Calculated properties

Q: What does LDA give for Mg3Zn4Te7 [Cm]?
A: The theoretical Eg (direct) is 1.548 eV.

Q: What does DD-RSH-CAM give for Sn₂ZrS₄Se₂ [P3m1] (ε_[112̄0] = -1.5%, uniaxial)?
A: The theoretical Eg (direct) is 2.024 eV.

Task: estimate the HSE06+D3(BJ) result for C30H12O4 [P-1].
Answer: theoretical Eg (direct) 1.991 eV
Experiment gives C30H12O4 (P-1) an optical gap of 2.2 eV (film, UV-vis absorption onset).

Q: What does PBEsol+D3(BJ) give for BaGe₃O₄ [P6̄2c]?
A: The theoretical Eg (direct) is 2.078 eV.

Task: estimate the r2SCANh result for ScAuS₂ [R3̄m].
Answer: theoretical Eg (direct) 2.951 eV

Q: What does r2SCAN+D3(BJ) give for BiAs₃S₂Te₄ [R3m] (lattice fixed to that of BiSb₃S₂Te₄)?
A: The theoretical Eg (direct) is 0.397 eV.

Q: What does HSE06 give for Al₃B₂As₅ [R3m] ((101̄0)-plane biaxial strain: +2.4%, cell clamped out of plane)?
A: The theoretical Eg (direct) is 1.115 eV, the strain energy per atom is 15.28 meV atom⁻¹ and the mean in-plane normal stress in the tension-positive convention is 5.063 GPa.

Task: estimate the rev-vdW-DF2 result for C₃Se₈ [P1̄].
Answer: theoretical Eg (direct) 1.064 eV

Q: What does M11-L give for Bi₂Mg₂Sr [I4/mmm] ((001) in-plane biaxial strain of -2%)?
A: The theoretical Eg (direct) is 1.030 eV.

Q: What does HSE06@PBE give for Ba2HfO4 [I4/mmm] (-0.5% biaxial strain in the (110) plane)?
A: The theoretical Eg (direct) is 5.191 eV.

Q: What does evGW@r2SCAN give for Al₂MgSe₄ [R3̄m]?
A: The theoretical Eg (direct) is 3.126 eV.

Task: estimate the MS0 result for the (11-20) surface of PbSnPo2 [R-3m] (9.2 Å film).
Answer: theoretical Eg (direct) 0.454 eV

Task: estimate the HSE06 result for Hg₆MgTe₇ [R3m].
Answer: theoretical Eg (direct) 0.166 eV

Task: estimate the TM result for rhombohedral AlBiO₃ ((112̄0) in-plane biaxial strain of +1.6%).
Answer: theoretical Eg (direct) 2.841 eV

Task: estimate the DD-r2SCANH result for SnGe₃O₄ [P1] ((001)-plane biaxial strain: +2.25%, cell clamped out of plane).
Answer: theoretical Eg (direct) 2.982 eV

Task: estimate the r2SCANh result for KInP2S7 [C2] (at 0.5 GPa).
Answer: theoretical Eg (direct) 3.205 eV